DFT-HSE06 gives InGa3N4 (Amm2) (-1% biaxial strain in the (001) plane) a calculated Eg of 1.97 eV. As measured, InGa3N4 (alloy, P63mc) has a band gap of 2.55 eV (film, 105 nm, 295 K, optical transmission). DFT-r2SCAN predicts that V4WRu3 (Pmmm, orthorhombic) has an average volume per atom of 13.6 Å³/atom. r2SCAN+rVV10 with HSE06 band edges predicts that a vertical PtSSe/ZrS2 heterostructure of monolayers (remark: this method failed a lab check: barrier for holes) has a VBO (bottom layer relative to the top layer) of -0.903 eV. DFT-r2SCAN predicts that NiPd (R-3m, rhombohedral) has a real part ε1 of the complex permittivity for 633 nm light of -16 and an imaginary part of the dielectric function at 633 nm of 23. DFT-r2SCAN gives SrIn2Ga (P4/nmm, tetragonal) a volume-normalised absorption cross-section of a small spherical particle in water over 400–700 nm of 11 μm²/μm³ and a volume-normalised absorption cross-section of a small spherical particle in water over 700–1350 nm of 5.3 μm²/μm³. DFT-PBEsol predicts that Cs2S2O5 (P1, triclinic) (remark: doubtful) has a mh* (harmonic average over directions) of 7.922 m₀. r2SCAN with HSE06 band edges predicts that a fluorine-on-arsenic antisite (FAs) in BaMgAsF (P4/nmm, tetragonal) (remark: further charges may be stable) has a zero-phonon line energy E_ZPL for capture of an electron by the defect with charge +2 of 1.27 eV, a Franck–Condon relaxation energy on electron trapping by the +2 charge state of 0.91 eV, an average phonon energy for electron capture in charge state +2 of 17 meV, a S (Huang–Rhys, lower bound) for e⁻ capture at q = +2 of 55.1 and a classical barrier for electron capture by multiphonon emission at a center of charge +2 of 0.03 eV. DFT-r2SCAN predicts that YMn2Si3 (Cmcm, orthorhombic) has a mean Bader atomic volume of yttrium of 15.6 Å3, a mean Bader atomic volume of manganese of 12.4 Å3 and a mean Bader atomic volume of silicon of 16.7 Å3.